Simulation summary

As4CsNaRh4 (P4/mmm) by r2SCAN meta-GGA → average volume per atom 22 Å^3/atom
AsLi3Sb2Zn3 (Imm2) by HSE06 hybrid DFT → average volume per atom 20 Å^3/atom
Pb7Rh (R-3) by r2SCAN meta-GGA → average volume per atom 29 Å^3/atom
ringwoodite (dimagnesium silicate) by PET-OMAD-S+D3(BJ) (machine-learned potential) → average volume per atom 9 Å^3/atom [experimental value: volume 9.36 Å³/atom (diffraction)]